Computed values

CeN [Fm-3m], ε_biax = -0.5% in the (111) plane by LAK => average volume per atom 17 A^3/atom [observed: unstrained CeN (Fm-3m): volume = 15.73 Å³/atom (diffraction)]
MnCo5 [P4/mmm] by MEAM (force field) => average volume per atom 11 A^3/atom
Ti4RhIn3 [P4/mmm] by r²SCAN => average volume per atom 18 A^3/atom
Ta2Pd [P4/nmm], pressurized to 2 GPa by PBEsol => average volume per atom 16 A^3/atom
SrInBi2 [P4/mmm] by r2SCAN+rVV10 => average volume per atom 31 A^3/atom
SnS2 [Fd-3m] by r²SCAN => average volume per atom 24 A^3/atom
TaAs2 [C2/m], ε_biax = +2% in the (001) plane by PET-OMat-S+D3(BJ) (machine-learned potential) => average volume per atom 18 A^3/atom
Sc3GeSe2 [Immm] by r2SCAN+rVV10 => average volume per atom 20 A^3/atom
CuPtSbO6 [C2/c] by r2SCAN+U => average volume per atom 11 A^3/atom
GaAl3PAs3 [Amm2], ε_biax = -1.5% in the (001) plane by PBEsol => average volume per atom 22 A^3/atom
SrNiAs2 [Cmcm] by r²SCAN => average volume per atom 20 A^3/atom
CsRbHgTe [F-43m] by PBEsol => average volume per atom 40 A^3/atom
TaNbRu3 [Cmcm] by r2SCAN+D3(BJ)-ATM => average volume per atom 16 A^3/atom
ZrTaNb6 [Amm2] by PBEsol => average volume per atom 18 A^3/atom
Pt3CuGe6 [R-3m] by r²SCAN => average volume per atom 18 A^3/atom
CaLa2ScBi4 [P2/m] by r2SCAN+rVV10 => average volume per atom 33 A^3/atom
Mg4Pd5Sn [P4/mmm] by r²SCAN => average volume per atom 16 A^3/atom
CrWO2Cl4 [C2/m] by r2SCAN+U+rVV10 => average volume per atom 19 A^3/atom
Y2ScCu [P4mm] by r²SCAN => average volume per atom 25 A^3/atom
monoclinic SrCrO4 by AM05 => average volume per atom 14 A^3/atom [observed: volume = 14.26 Å³/atom (diffraction)]
DyPtF7 [P21/c] by r²SCAN => average volume per atom 14 A^3/atom
BaxSr1−xCu2O2 (x = 0.375) [I41/amd], statistically disordered mixed crystal by r²SCAN => average volume per atom 15 A^3/atom
CrO3 [Ama2] by r2SCAN+rVV10 => average volume per atom 14 A^3/atom [observed: volume = 14.71 Å³/atom (diffraction)]
Gd2S3-type Sc2O3 by PBEsol => average volume per atom 10 A^3/atom [observed: Sc2O3 (Ia-3): volume = 11.89 Å³/atom (296 K, diffraction)]
WAu2 [P6/mmm] by OFR2 => average volume per atom 16 A^3/atom
K2HgSiS2Se2 [C2] by PET-OMAD-S+D3(BJ) (machine-learned potential) => average volume per atom 24 A^3/atom
Cs2WO2S2 [C2/c] by SevenNet-l3i5 (machine-learned potential) => average volume per atom 33 A^3/atom
Fe3Ni5 [R-3m] by PET-OMat-S (machine-learned potential) => average volume per atom 11 A^3/atom
Sr3CuIn3 [C2/m] by r²SCAN => average volume per atom 31 A^3/atom
YbCmSe3 [Cmcm] by r2SCAN+rVV10 => average volume per atom 26 A^3/atom
BSe [P63mc] by HSE06+D3 => average volume per atom 15 A^3/atom
D03 Fe3Ge by PBEsol => average volume per atom 11 A^3/atom [observed: Fe3Ge (P63/mmc): volume = 12.21 Å³/atom (diffraction)]